First-principles data

| crystal | space group | case | theory | remark | result | measured |
|---|---|---|---|---|---|---|
| CdInAsS | R3m | Sn on In's site, in the growth that favours it most | r2SCAN+rVV10 with HSE06 band edges | - | formation energy with Fermi level at valence band top (charge +1) -0.64 eV; formation energy with Fermi level at valence band top (charge 0) 0.27 eV | - |
| NaScRuH6 | F-43m | at the lattice parameters of NaYRuH6 | r²SCAN | - | mean distance to the nearest neighbour 1.870 Å; mean distance from the Sc site to its 12 nearest neighbours 2.473 Å | - |
| lanthana (La2O3) | R-3c | - | r²SCAN | - | volume 17.6 Å³ per atom | La2O3 (Ia-3): volume = 18.62 Å³/atom (diffraction) |
| TiRh5As | P4/mmm | - | r²SCAN | - | electrons per atom (filled shells, As 4p) 3.4; band centre from the Fermi level (filled shells, As 4p) -4.96 eV | - |
| tribarium diantimonide (Ba3Sb2) | P-3m1 | - | r2SCAN+rVV10 shifted to the HSE06 gap | - | calculated onset above band gap 0.51 eV; onset of direct absorption at 10 per μm 1.61 eV; direct absorption at 589 nm 14 per μm; efficiency of an ideal solar cell 0.5 μm thick by direct absorption 13.8 % | - |
| YCd4O(BO3)3 | Cm | - | r²SCAN | - | nearest neighbours (B–O) 1.37 Å; nearest neighbours (Y–O) 2.22 Å; nearest neighbours (Cd–O) 2.27 Å | - |
| Ba8In | I4/mmm | - | r²SCAN | - | resistivity times mean free path along worst axis 64.7 ×10⁻¹⁶ Ω m² | - |
| BaMn2Si2O7 | C2/c | - | r2SCAN+U | - | bulk modulus 67 GPa | - |
| TaNiB2 | Pnma | (001) surface | the study of adsorption in the RPA (on RPBE's orbitals and structures) | - | energy of CO on one atom less that at its best other site, in the RPA -0.10 eV | - |
| lithium indium phosphate (Li3In2(PO4)3) | R-3 | - | r²SCAN | - | mean Bader basin volume (Li) 3.2 Å³; mean Bader basin volume (In) 11.4 Å³; mean Bader basin volume (P) 2.8 Å³; mean Bader basin volume (O) 16.2 Å³ | - |
| celsian-type BaAl2Ge2O8 | - | silicon atom occupying an aluminum lattice site, site (0.08, 0.13, 0.53), multiplicity 8, Wyckoff letter f | r2SCAN with HSE06 band edges | - | unpaired electrons (charge +1) 0.00; unpaired electrons (charge 0) 1; unpaired electrons (charge -1) 0.00 | - |
| HfVTe4 | P2/m | - | r2SCAN+rVV10 | metallic, and in good metals electrons carry most of the heat | bulk over shear modulus 1.67; longitudinal sound speed 2.85 km/s; transverse sound speed 1.64 km/s; mean sound speed 1.82 km/s; Debye temperature 178 K; minimum lattice thermal conductivity 0.37 W/(m K) | - |